Calculated properties

TlAu2Te2 (I4/mmm)
functional: DFT (r2SCAN)
highest Γ-point phonon frequency without LO–TO splitting: 124 1/cm
lowest optical phonon frequency: 27 1/cm
in-phase vibration frequency of Tl and its periodic replicas: 28 1/cm

rhombohedral LaAlO3
functional: r²SCAN+rVV10
highest Γ-point phonon frequency without LO–TO splitting: 777 1/cm
wavenumber of the most intense Raman band in the 120–400 cm⁻¹ region: 143 1/cm
Raman efficiency of the most intense line between 120 and 400 cm⁻¹: 126.8 10⁻⁹ per cm and steradian
total Raman efficiency S_tot in the 120–400 cm⁻¹ window without LO lines: 132.3 10⁻⁹ per cm and steradian
area of the dominant Raman band in the 120–400 cm⁻¹ window normalised to the whole-spectrum area: 93 %

monoclinic LaNbO4
functional: DFT (r2SCAN)
highest Γ-point phonon frequency without LO–TO splitting: 803 1/cm
wavenumber of the most intense Raman band in the 120–400 cm⁻¹ region: 321 1/cm
Raman efficiency of the most intense line between 120 and 400 cm⁻¹: 257.9 10⁻⁹ per cm and steradian
total Raman efficiency S_tot in the 120–400 cm⁻¹ window without LO lines: 704.2 10⁻⁹ per cm and steradian
area of the dominant Raman band in the 120–400 cm⁻¹ window normalised to the whole-spectrum area: 19 %
lab value: highest zone-centre phonon 803 cm⁻¹ (at room temperature, by Raman spectroscopy, on a polycrystal)

La2Lu3Pd2Ag2 (I4/mmm)
functional: DFT (r2SCAN)
highest Γ-point phonon frequency without LO–TO splitting: 134 1/cm
lowest optical phonon frequency: 29 1/cm
in-phase vibration frequency of La and its periodic replicas: 64 1/cm

Ba9Nb2O8(PO4)4 (P-3m1), window: 120 400
functional: DFT (r2SCAN)
highest Γ-point phonon frequency without LO–TO splitting: 1101 1/cm

CoAsO4 (I41md)
functional: r²SCAN+U
highest Γ-point phonon frequency without LO–TO splitting: 859 1/cm
position of the strongest IR band: 717 1/cm
strength of the most intense infrared absorption line normalised to the summed strength of all lines: 32 %
maximum IR mode intensity: 1373 km/mol per formula unit
total IR intensity per unit volume: 79.58 km/mol per Å³

CuS2 (Pa-3)
functional: DFT (r2SCAN)
highest Γ-point phonon frequency without LO–TO splitting: 526 1/cm
lowest optical phonon frequency: 103 1/cm
phonon ω_rms: 247 1/cm
lab value: highest zone-centre phonon 512 cm⁻¹ (powder, Raman scattering in a diamond anvil cell)

CuInMoO5 (C2)
functional: DFT (r2SCAN)
highest Γ-point phonon frequency without LO–TO splitting: 889 1/cm

CsSb(PO4)2 (R-3)
functional: DFT (r2SCAN)
highest Γ-point phonon frequency without LO–TO splitting: 1278 1/cm
wavenumber of the most intense Raman band in the 120–400 cm⁻¹ region: 377 1/cm
Raman efficiency of the most intense line between 120 and 400 cm⁻¹: 246.1 10⁻⁹ per cm and steradian
total Raman efficiency S_tot in the 120–400 cm⁻¹ window without LO lines: 318.3 10⁻⁹ per cm and steradian
area of the dominant Raman band in the 120–400 cm⁻¹ window normalised to the whole-spectrum area: 56 %

NaBaRhH4 (P4/nmm)
functional: DFT (r2SCAN)
highest Γ-point phonon frequency without LO–TO splitting: 1808 1/cm
position of the strongest IR band: 1460 1/cm
strength of the most intense infrared absorption line normalised to the summed strength of all lines: 82 %
maximum IR mode intensity: 3487 km/mol per formula unit
total IR intensity per unit volume: 39.09 km/mol per Å³

NaCa2ReO6 (R-3)
functional: DFT (r2SCAN)
highest Γ-point phonon frequency without LO–TO splitting: 837 1/cm
wavenumber of the most intense Raman band in the 700–1400 cm⁻¹ region: 837 1/cm
Raman efficiency of the most intense line between 700 and 1400 cm⁻¹: 594.1 10⁻⁹ per cm and steradian
total Raman efficiency S_tot in the 700–1400 cm⁻¹ window without LO lines: 594.1 10⁻⁹ per cm and steradian
area of the dominant Raman band in the 700–1400 cm⁻¹ window normalised to the whole-spectrum area: 40 %

YRu3Si2 (P6/mmm)
functional: DFT (r2SCAN)
highest Γ-point phonon frequency without LO–TO splitting: 441 1/cm
lowest optical phonon frequency: 93 1/cm
in-phase vibration frequency of Y and its periodic replicas: 110 1/cm

AlO(NO3) (P21/m)
functional: r²SCAN+rVV10
highest Γ-point phonon frequency without LO–TO splitting: 1640 1/cm
wavenumber of the most intense Raman band in the 120–400 cm⁻¹ region: 133 1/cm
Raman efficiency of the most intense line between 120 and 400 cm⁻¹: 49.5 10⁻⁹ per cm and steradian
total Raman efficiency S_tot in the 120–400 cm⁻¹ window without LO lines: 100.3 10⁻⁹ per cm and steradian
area of the dominant Raman band in the 120–400 cm⁻¹ window normalised to the whole-spectrum area: 13 %

HgSnF6 (R-3)
functional: r²SCAN+rVV10
highest Γ-point phonon frequency without LO–TO splitting: 591 1/cm
wavenumber of the most intense Raman band in the 120–400 cm⁻¹ region: 265 1/cm
Raman efficiency of the most intense line between 120 and 400 cm⁻¹: 41.5 10⁻⁹ per cm and steradian
total Raman efficiency S_tot in the 120–400 cm⁻¹ window without LO lines: 114.4 10⁻⁹ per cm and steradian
area of the dominant Raman band in the 120–400 cm⁻¹ window normalised to the whole-spectrum area: 21 %

tetragonal BaO2 (I4/mmm)
functional: DFT (r2SCAN)
highest Γ-point phonon frequency without LO–TO splitting: 908 1/cm
wavenumber of the most intense Raman band in the 120–400 cm⁻¹ region: 187 1/cm
Raman efficiency of the most intense line between 120 and 400 cm⁻¹: 4.5 10⁻⁹ per cm and steradian
total Raman efficiency S_tot in the 120–400 cm⁻¹ window without LO lines: 4.5 10⁻⁹ per cm and steradian
area of the dominant Raman band in the 120–400 cm⁻¹ window normalised to the whole-spectrum area: 3 %
lab value: highest zone-centre phonon 843 cm⁻¹ (powder, Raman)

VP2 (C2/m)
functional: DFT (r2SCAN)
highest Γ-point phonon frequency without LO–TO splitting: 446 1/cm
lowest optical phonon frequency: 224 1/cm
phonon ω_rms: 304 1/cm